At the r2SCAN level, CaCu₂Zn₃ (P6/mmm, No. 191) shows a bare Drude plasma energy of 6.76 eV, a lowest of the three principal unscreened plasma energies of 6.02 eV, a lowest plasmon energy of 11.94 eV, a LSPR quality factor −ε′/ε″ (λ = 633 nm) of 1.9, an absorptance averaged over the solar spectrum in the opaque limit of 22 % and a VLT (10 nm film) of 46 %. According to r2SCAN+rVV10, an Al(110) [Fm3̄m]/Ba₂MgWO₆(110) [Fm3̄m] junction, fit 3 (remark: this method failed a lab check: work of separation) has a work of separation of 1.68 J m⁻². According to r2SCAN, Sr2LuOsO6 (P21/c) has a m_e*[010] of 0.54 m₀ and an a-axis electron effective mass of 0.64 m₀. According to r2SCAN+rVV10, Cd₄As₂IF (I4̄2m, No. 121) has a modulus of rigidity of 13 GPa and a Young's modulus (Y) of 34 GPa. At the r2SCAN with spin–orbit coupling level, electrons in ZnC4N2H4I2 (P21/m) shows a maximum S²σ/τ at room temperature of 8.4 ×10¹⁰ W/(m K² s), a maximum S²σ/τ at 600 K of 11 ×10¹⁰ W/(m K² s) and a maximum S²σ/τ at 900 K of 10 ×10¹⁰ W/(m K² s). According to RPA@r2SCAN, ZrAl₂N (Cmmm, No. 65) (remark: doubtful: it includes the strain energy of another functional's geometry) has a formation enthalpy of -0.6 eV per atom. At the PBEsol level, cubic BaPbO3 (Pm-3m) shows a V/N of 16 Å^3/atom. In the lab, BaPbO3 (C2/m) shows a volume of 15.47 Å³/atom (diffraction). According to r2SCAN, YAcGeO₅ (C2/c, No. 15) has a germanium 4s occupation number per atom of 0.5, a centroid of the occupied Ge 4s PDOS (E_VBM = 0) of -6.68 eV, a germanium 4p occupation number per atom of 1.0, a centroid of the occupied Ge 4p PDOS (E_VBM = 0) of -3.89 eV, an oxygen 2p occupation number per atom of 4.9 and a centroid of the occupied O 2p PDOS (E_VBM = 0) of -2.00 eV. At the r2SCAN+U level, the (111̄) SrVO₃ surface (P2₁/m, No. 11) (O termination above 2 O, from the bulk band edges) shows a CBM depth below vacuum of 3.1 eV. According to r2SCAN+rVV10, Pnma CaZrO3(010) on Pm-3m CsPbCl3(100) has a work of separation of 1.07 J m⁻², a shortest interatomic distance across the interface of 2.39 Å and a dipole-induced potential shift at the interface of -0.521 eV. At the rVV10 level, sulfur (S) (Cmme, No. 67) (remark: doubtful: it relaxed to a cell whose proportions differ from the given one's by over 8%) shows a lowest optical-branch frequency at the BZ center (negative for an imaginary mode) of 77.84 cm⁻¹. At the r2SCAN with spin–orbit coupling level, Er₂MgGe₂ (P4/mbm, No. 127) (remark: The undoped crystal's own electrons and holes change the coefficient by 10 μV/K or more up to 10²¹ per cm³ at 300 K, up to 10²¹ at 600 K and up to 10²¹ at 900 K, and the second set's often at heavier doping and lower temperature too. Those values hang on the overlap, and on giving electrons and holes the same relaxation time. r2SCAN can close a real gap. In the DFT code and without spin-orbit coupling, HSE06 gives these bands no gap) shows a thermopower S (undoped, T = 300 K) of 2 uV/K, a thermopower S (undoped, T = 600 K) of 4 uV/K and a thermopower S (undoped, T = 900 K) of 6 uV/K. According to r2SCAN, Li2SO4·H2O (P21) (remark: signs depend on the cell's orientation) has a second-order non-linear optical coefficient d22 of -0.26 pm/V, a second-order non-linear optical coefficient d23 of 0.23 pm/V, a second-order non-linear optical coefficient d16 of 0.12 pm/V and a second-order non-linear optical coefficient d14 of -0.04 pm/V. According to PBEsol with spin–orbit coupling, NiIr8 (I4/mmm) has a Drude plasma frequency in the a direction of 5.2 eV and a plasma energy along the c axis of 5.5 eV. At the r2SCAN level, Pd₅B (P2₁/c, No. 14) shows a PDOS(E_F) of palladium 4d orbitals per eV per atom of Pd of 0.25 and a PDOS(E_F) of boron 2p orbitals per eV per atom of B of 0.11. According to r2SCAN, Sr3Ag2Au4 (C2/m) has a spectral position of the reflectivity minimum of 690 nm and a reflectivity at the bottom of the spectral dip of 48 %.